monoclinic TlCrF4 (C2/c)
functional: r²SCAN+U
largest local moment: 2.37 μ_B
magnetization: 0.00 T
E(lowest non-FM order) − E(FM): -5 meV per magnetic atom

trigonal CeMoF6 (P312)
functional: r²SCAN+U
largest local moment: 1.76 μ_B
magnetization: 0.00 T
E(lowest non-FM order) − E(FM): -53 meV per magnetic atom

Cu3Ti2Ta2O12 (C2/m)
functional: r²SCAN+U
largest local moment: 0.70 μ_B
magnetization: 0.00 T
E(lowest non-FM order) − E(FM): -4 meV per magnetic atom

tetragonal Fe6CoZn (P4/mmm)
functional: DFT-r2SCAN
largest local moment: 2.94 μ_B
magnetization: 2.19 T
abs(P(EF)): 35 %
E(lowest non-FM order) − E(FM): 31 meV per magnetic atom

triclinic Li22Mg5Mn4N18 (P1)
functional: r²SCANh
remark: the magnetic order is undecided
largest local moment: 1.61 μ_B
magnetization: 0.14 T
E(lowest non-FM order) − E(FM): 2 meV per magnetic atom

K3NaNp2O6 (C2/m)
functional: DFT-r2SCAN
largest local moment: 2.62 μ_B
magnetization: 0.00 T

monoclinic Sr2LuRuO6 (P21/c)
functional: DFT-r2SCAN
largest local moment: 1.59 μ_B
magnetization: 0.00 T
lab value: ordered moment 2.1 μB (for Ru, by neutron diffraction)

Fe3Co2Al (P4/mmm)
functional: DFT-r2SCAN
remark: the magnetic order is undecided
largest local moment: 2.89 μ_B
magnetization: 1.79 T
abs(P(EF)): 25 %
E(lowest non-FM order) − E(FM): 2 meV per magnetic atom

hexagonal BiFeO3 (P63cm)
functional: r²SCAN+rVV10
largest local moment: 3.67 μ_B
magnetization: 0.00 T
E(lowest non-FM order) − E(FM): -214 meV per magnetic atom
lab value: BiFeO3 (R3c): ordered moment 3.8 μB (for Fe, approximate), saturation magnetisation 0.0146 T (nanostructure, 300 K, weak ferromagnetism, nanocrystalline film, from hysteresis loop)

triclinic V3Se5 (P-1)
functional: r²SCAN+rVV10
largest local moment: 1.87 μ_B
magnetization: 0.37 T
abs(P(EF)): 97 %
E(lowest non-FM order) − E(FM): 13 meV per magnetic atom

monoclinic KNaGdScS4 (P21/c)
functional: DFT-r2SCAN
largest local moment: 6.96 μ_B
magnetization: 0.00 T
E(lowest non-FM order) − E(FM): -1 meV per magnetic atom

trigonal Nb6Mn6BeSi3As2 (P3)
functional: DFT-r2SCAN
largest local moment: 3.05 μ_B
magnetization: 0.00 T
abs(P(EF)): 1 %
E(lowest non-FM order) − E(FM): -34.6 meV per magnetic atom

CuPdO3 (P-1)
functional: r²SCAN+U
largest local moment: 0.65 μ_B
magnetization: 0.00 T
E(lowest non-FM order) − E(FM): -20 meV per magnetic atom

NiSnO3 (Pmn21)
functional: r²SCAN+U+rVV10
largest local moment: 1.66 μ_B
magnetization: 0.00 T
E(lowest non-FM order) − E(FM): -87 meV per magnetic atom

cubic Ti2TcFe (Fm-3m)
functional: DFT-r2SCAN
largest local moment: 1.39 μ_B
magnetization: 0.10 T
abs(P(EF)): 40 %
E(lowest non-FM order) − E(FM): 54 meV per magnetic atom

orthorhombic PuMnAl2 (Cmcm)
functional: DFT-r2SCAN
largest local moment: 4.46 μ_B
magnetization: 0.48 T
abs(P(EF)): 25 %